At the r2SCAN level, CaBeF4 in I41/a shows a density of 3.20 g/cm³, an energy above competing phases of 12 meV/atom and a cohesive energy of 5.46 eV/atom.
According to r2SCAN, PtSiSb in P213 has an energy of formation of -0.4 eV/atom.
At the VASP (PBEsol) level, a crystal of AlSb with magnesium doping of 10^17.6 per cm³, thermally annealed at 450 °C following 450 °C growth at anion share 0.5 under hydrogen at 10^−1 bar (remark: an upper limit) shows a log10 of the compensating charge per cm³ of 12.
According to PBEsol, NbMo2CN2 in P-6m2 has a lowest optical phonon at the zone centre (negative if imaginary) of 173.9 cm⁻¹, a resistivity from phonons at 300 K (in the basal plane) of 13.46 μΩ cm, a resistivity from phonons at 300 K (along c) of 15.92 μΩ cm, an electron-phonon coupling constant λ of 0.262 and an electrons' mean free path at 300 K of 11.31 nm.
At the r2SCAN level, VZr2CN2 in P3m1 shows a volume of 11 Å³/atom.
At the r2SCAN level, α-Hf (at a pressure of 2 GPa) shows a resistivity times mean free path, ρλ (in the basal plane) of 15.19 10⁻¹⁶ Ω m² and a resistivity times mean free path, ρλ (along c) of 11.98 10⁻¹⁶ Ω m².
According to r2SCAN, Y3Pd9B2 in P4/mmm has a density of 9.17 g/cm³, an energy above competing phases of 88 meV/atom, a cohesive energy of 5.14 eV/atom and a states at Fermi level of 0.58 per eV per atom.
According to PET-OMAD, anharmonic (SCPH), at 300 K (on a structure that the potential relaxed and DFT didn't), KCaF3 in I4/mcm (temperature: 300) has a volume at 300 K by SCPH in a learned potential of 16.93 Å³ per atom.
According to PBE, wurtzite ZnO ([0001]–[11-20] shear strain: +5.4%) has a lowest optical phonon at the zone centre (negative if imaginary) of 90.38 cm⁻¹.
At the r2SCAN+U level, CoSn(BO3)2 in R-3 shows a density of 5.08 g/cm³ and an energy above competing phases of -5 meV/atom.
According to r2SCAN, LuPd2Au in P4/mmm has an energy of formation of -0.9 eV/atom.
According to PBE, 3R-CaSi2 has a density of states within about 0.2 eV of the Fermi level of 0.234 states/eV per atom, a mean Fermi velocity of 4.047 10⁵ m/s, a Drude plasma energy (mean over directions) of 2.402 eV, a Drude plasma energy (in the basal plane) of 2.111 eV, a Drude plasma energy (along c) of 2.898 eV and a resistivity times mean free path, ρλ (mean over directions) of 39.82 10⁻¹⁶ Ω m².
According to PET-OMat-S (machine-learned potential), SrMgGe in P-6m2 has a lowest optical phonon at the zone centre (negative if imaginary) of 51.32 cm⁻¹.
At the LDA against the same mixture level, CsInTe3 in P21/c (compare: mixture) shows an energy in LDA above the mixture of its competing phases of 45 meV per atom.
According to r2SCAN+U, ScCrO3 in R3c has a density of 4.56 g/cm³ and an energy above competing phases of 39 meV/atom.
At the PBEsol level, rocksalt SnAs in Fm-3m (+2% strain along the [001] axis, no transverse cell relaxation) shows a theoretical band gap of 0.0 eV.
According to r2SCAN+rVV10, CaIrNbO6 in P21 has a density of 6.27 g/cm³, an energy above competing phases of 87 meV/atom, a cohesive energy of 5.97 eV/atom and a states at Fermi level of 0.26 per eV per atom.
According to r2SCAN, Reuss's bound at 300 K, CaAl2Sb2O7 in R32 has a Reuss bulk modulus at 300 K by r2SCAN of 65 GPa.
At the PBE0 level, RbKCl2 in P4/mmm (-2.4% strain along the [001] axis, no transverse cell relaxation) shows a theoretical smallest direct gap of 7.031 eV.
According to LDA, CdZnSSe in R3m has a mean electron mass of 0.09 m_e.
Measurements on PtCu (R-3m) find a Debye temperature of 314 K (from the low-temperature heat capacity, on a sample with 50.44 at.% Pt). At the PBEsol level, L1₁-ordered PtCu shows an elastic Debye temperature of 332.6 K.
According to HSE06@PBE, ZnAl2O4 spinel in Fd-3m (+2.4% uniaxial strain along [001]) has a theoretical smallest direct gap of 5.882 eV.
At the r2SCAN level, Ca2HfTiO6 in R3 shows an energy of formation of -3.5 eV/atom.
At the r2SCAN+U level, FrMnF3 in P63/mmc shows a largest atomic moment of 4.24 μB, a magnetisation of 0.00 T and a lead of parallel spins over the best other order of -23 meV per magnetic atom.
According to PBE, Li2TiF6 in P42/mnm has a bulk modulus of 47 GPa.
According to r2SCAN, Li2BeH4 in Pmn21 (remark: without LO-TO splitting) has a top optical phonon of 1737 cm-1.
When LaGaO3 (Pnma) is measured, the band gap is 4.4 eV. According to r2SCAN, rhombohedral LaGaO3 has a theoretical least direct gap of 4.58 eV.
At the r2SCAN level, BaLaF5 in R3m shows a density of 5.74 g/cm³ and a cohesive energy of 5.80 eV/atom.
According to PET-OMAD-S (machine-learned potential), KCdBi in P4/nmm has a volume of 33 Å³/atom.
According to optB88-vdW, SrCaZnN2 in Cmcm (remark: doubtful) has a hole mass (harmonic mean over directions) of 0.823 m_e.
According to GW (G0W0 from PBE), Be2C in Fm-3m (+1.6% uniaxial strain along [111]) has a theoretical band gap of 1.9 eV.
According to LDA, a freestanding sheet of ZrSSe in P-3m1 (layer number N = 1) has a cleavage energy of 0.2 J/m2.